Ni<sub>3</sub>Sb<sub>4</sub> (space group C2/m, monoclinic) (pressurized to 7.5 GPa) was studied in optB88-vdW, where its calculated bandgap energy equals 0.00 eV.

Ba2MoO3F4 (space group Cc) was studied in DFT-r2SCAN, where its rms vibrational amplitude of O in the a direction at 298 K equals 0.115 Å, its b-axis RMS displacement of O at 298 K equals 0.109 Å, its rms vibrational amplitude of oxygen in the c direction at 298 K equals 0.111 Å, its rms vibrational amplitude of F in the a direction at 298 K equals 0.127 Å, its b-axis RMS displacement of F at 298 K equals 0.116 Å and its rms vibrational amplitude of fluorine in the c direction at 298 K equals 0.124 Å.

Au<sub>4</sub>Pd<sub>3</sub> (space group I4/mmm, tetragonal) was studied in EAM (force field), where its bulk modulus equals 177 GPa.

Rh<sub>3</sub>Sm (space group P6<sub>3</sub>/mmc, hexagonal) was studied in DFT-r2SCAN, where its DOS(E<sub>F</sub>) equals 0.82 per eV per atom.

Within DFT-r2SCAN, AsFe<sub>3</sub>N (space group I4/mcm, tetragonal) is found to have a total magnetic moment per atom of 0.00 μB per atom.

YNbS4 (space group C2/c) was studied in DFT-PBEsol (remark: doubtful: the gap is so narrow that the bands may be crossed or inverted), where its calculated minimum direct band gap equals 0.274 eV.

In experiments on Mn2O3 (Pbca), the ordered moment is 3.1 μB (for Mn, 2 K, neutron powder diffraction). Within DFT-r2SCAN, orthorhombic bixbyite Mn<sub>2</sub>O<sub>3</sub> is found to have a site-resolved spin magnetic moment of Mn of 3.32 μB.

ZnMnIn2Br6 (space group P1) was studied in r2SCAN+U+rVV10, where its ⟨μ<sub>spin</sub>(Mn)⟩ including induced moments equals 5 μB.

Interstitial F in Ba2Mg3F10 (space group C2/m) was studied in r2SCAN with HSE06 band edges, where its zero-phonon energy for electron capture at a centre of charge 0 equals 7.42 eV, its lattice reorganization energy λ (e⁻ capture, initial q = 0) equals 2.04 eV, its average phonon energy ⟨ħω⟩ for electron trapping at a defect of charge 0 equals 52 meV, its Huang–Rhys factor (lower bound) for electron capture in the 0 charge state equals 39.2, its classical CC-diagram barrier to nonradiative electron trapping by a defect of charge 0 equals 3.54 eV and its luminescence band maximum for radiative capture of an electron by the defect with charge 0 equals 5.38 eV.

Cs<sub>4</sub>F<sub>12</sub>GaNa<sub>2</sub>Sc (space group R-3m, rhombohedral) was studied in DFT-r2SCAN, where its in-plane (ab) electron effective mass equals 3.0 m_0 and its conduction-band effective mass along c equals 3.1 m_0.

Mo<sub>3</sub>TaTi<sub>2</sub> (space group Cmmm, orthorhombic) (+2% axial strain in the [100] direction) was studied in DFT-r2SCAN, where its lowest ω<sub>opt</sub>(Γ) (< 0 if imaginary) equals 120.3 cm⁻¹.

Ti2WPd (space group P4/mmm) was studied in DFT-r2SCAN, where its shortest Ti–Pd distance equals 2.72 Å and its shortest Ti–W distance equals 2.72 Å.

Within DFT-r2SCAN, BPt<sub>3</sub> (space group P6<sub>3</sub>22, hexagonal) is found to have a DOS at the Fermi level (SOC included) of 0.36 per eV per atom and a cohesive energy with SOC of 5.56 eV/atom.

Within DFT-r2SCAN, In<sub>5</sub>LaLi (space group P4/mmm, tetragonal) is found to have a volume per atom of 25.5 Å^3/atom.

Within DFT-r2SCAN, LaP<sub>2</sub>Pd<sub>8</sub> (space group C2/m, monoclinic) is found to have a 44 component of the elastic stiffness tensor in Voigt notation of 62.9 GPa, a 55 component of the elastic stiffness tensor in Voigt notation of 64.5 GPa, a 66 component of the elastic stiffness tensor in Voigt notation of 45.4 GPa, a 15 component of the elastic stiffness tensor in Voigt notation of -0.5 GPa, a 25 component of the elastic stiffness tensor in Voigt notation of -7.5 GPa and a 35 component of the elastic stiffness tensor in Voigt notation of 19.3 GPa.

Within PBEsol+DMFT, RuCo3Ag (space group R3m) is found to have a largest local d moment surviving at long times in the paramagnet of 1.258 μB, a maximum instantaneous local moment of a d shell of 1.759 μB and a quasiparticle mass renormalisation of 2.851.

Measurements on O3Y2 (Ia-3) find a band gap of 5.6 eV (approximate value). Within DFT-HSE06, Gd2S3-type O<sub>3</sub>Y<sub>2</sub> (space group Pnma, orthorhombic) is found to have a calculated bandgap energy of 4.29 eV.

Within r2SCAN+rVV10, Im-3m Cs(110) on Pm-3m NdCd(110) is found to have an interfacial work of separation of 0.586 J/m^2, a shortest interatomic distance across the interface of 3.74 Å and a work function difference (Cs minus NdCd) of -1.45 eV.

Within AMSET without the carriers' screening of phonons (r2SCAN's bands fitted to HSE06's, with spin-orbit coupling), Pb<sub>3</sub>Se<sub>4</sub>Sr (space group Pm-3m, cubic) (temperature: 900, bands: hse06, carriers: electrons, doping: 19) is found to have a μ<sub>e</sub> (AMSET, 900 K) of 73 cm²/(V s), a second-best-axis μ<sub>n</sub> at 900 K computed with AMSET of 73 cm²/(V s), a POP share of the total electron scattering rate at 900 K (pure crystal) of 99 %, a Fröhlich scattering rate for electrons in the pristine material at 900 K of 167.3 per ps, an AMSET-calculated mobility at 900 K for an electron concentration of 10¹⁹ cm⁻³ of 67 cm²/(V s) and an electron conductivity σ<sub>n</sub> at 900 K (10¹⁹ electrons/cm³, AMSET) of 114 S/cm.

BiCaIn<sub>2</sub>Te<sub>4</sub> (space group P2/m, monoclinic) was studied in r2SCAN+rVV10, where its DOS at the Fermi level (SOC included) equals 0.32 per eV per atom.

Within DFT-r2SCAN, GdInPdPt (space group P6<sub>3</sub>mc, hexagonal) is found to have a plasma frequency ω<sub>p</sub> of 4.82 eV, a v<sub>F</sub>,rms of 5.93 ×10⁵ m/s, a ρλ of 13.4 ×10⁻¹⁶ Ω m², an ω<sub>p</sub>,min of 4.21 eV, a ħω_p (max) of 5.09 eV and a product of bulk resistivity and mean free path (ρ<sub>0λ</sub>) along the optimal axis of 12.0 ×10⁻¹⁶ Ω m².

Within r2SCAN+rVV10 shifted to the HSE06 gap, Sr3AsN (space group Pnma) is found to have a calculated absorption onset relative to the band gap of 0.16 eV, a direct absorption edge (α = 10 μm⁻¹) of 2.81 eV, a direct contribution to the absorption coefficient at 589 nm of 2.8 per μm and an ideal solar conversion efficiency of a 0.5 micron thick PV cell without phonon-assisted absorption of 24.3 %.

NiO<sub>4</sub>Se (space group Cmcm, orthorhombic) was studied in r2SCAN+U, where its bulk-to-shear modulus ratio equals 1.69, its longitudinal sound velocity equals 5.59 km s⁻¹, its transverse sound velocity equals 3.22 km s⁻¹, its average sound velocity equals 3.57 km s⁻¹, its Debye characteristic temperature equals 469 K and its glass limit of κ<sub>lat</sub> equals 1.3 W/m·K.

ordered Ga<sub>0.2</sub>Al<sub>0.8</sub>Sb (space group Imm2, orthorhombic) was studied in r2SCAN+rVV10, where its rms vibrational amplitude of Ga in the a direction at 298 K equals 0.107 Å, its b-axis RMS displacement of Ga at 298 K equals 0.107 Å, its rms vibrational amplitude of gallium in the c direction at 298 K equals 0.106 Å, its rms vibrational amplitude of Al in the a direction at 298 K equals 0.106 Å, its b-axis RMS displacement of Al at 298 K equals 0.104 Å and its rms vibrational amplitude of aluminum in the c direction at 298 K equals 0.105 Å.

Within DFT-r2SCAN, Ba<sub>2</sub>Cu<sub>4</sub>Se<sub>6</sub>U (space group P2<sub>1</sub>/c, monoclinic) is found to have a volume per atom of 23.7 Å^3/atom.

Within DFT (LDA), Sc2RhCoGa4 (space group Amm2) is found to have an average DOS within approximately ±0.2 eV of the Fermi level of 0.714 states/eV per atom.

Within DFT-HSE06, Ba3Pb2(BO3)3Cl (space group C2221) is found to have a calculated direct band gap of 4.41 eV.

Within r2SCAN+rVV10, Ag<sub>4</sub>Hf<sub>3</sub>S<sub>8</sub> (space group P4<sub>3</sub>32, cubic) is found to have a volume per atom of 20.9 Å^3/atom.

Ag<sub>3</sub>BiTe<sub>3</sub> (space group R-3, rhombohedral) was studied in r2SCAN+rVV10, where its shear modulus G equals 15 GPa and its tensile modulus equals 40 GPa.

P42/mnm MnO2(100) on P-3m1 MgAl2C2(0001) was studied in r2SCAN+rVV10, where its interfacial work of separation equals 2.53 J/m^2 and its shortest interatomic distance across the interface equals 1.77 Å.

Mo<sub>5</sub>SbV<sub>6</sub> (space group Immm, orthorhombic) was studied in DFT-r2SCAN, where its DOS at the Fermi level (SOC included) equals 0.60 per eV per atom.

Within r2SCAN+U, NiRhF6 (space group R-3) (at 600 K) is found to have a frequency ω at which the normalized cumulative κ<sub>L</sub> of 100 nm grains reaches 50% of 76 cm⁻¹ and a frequency ω at which the normalized cumulative κ<sub>L</sub> of 100 nm grains reaches 90% of 198 cm⁻¹.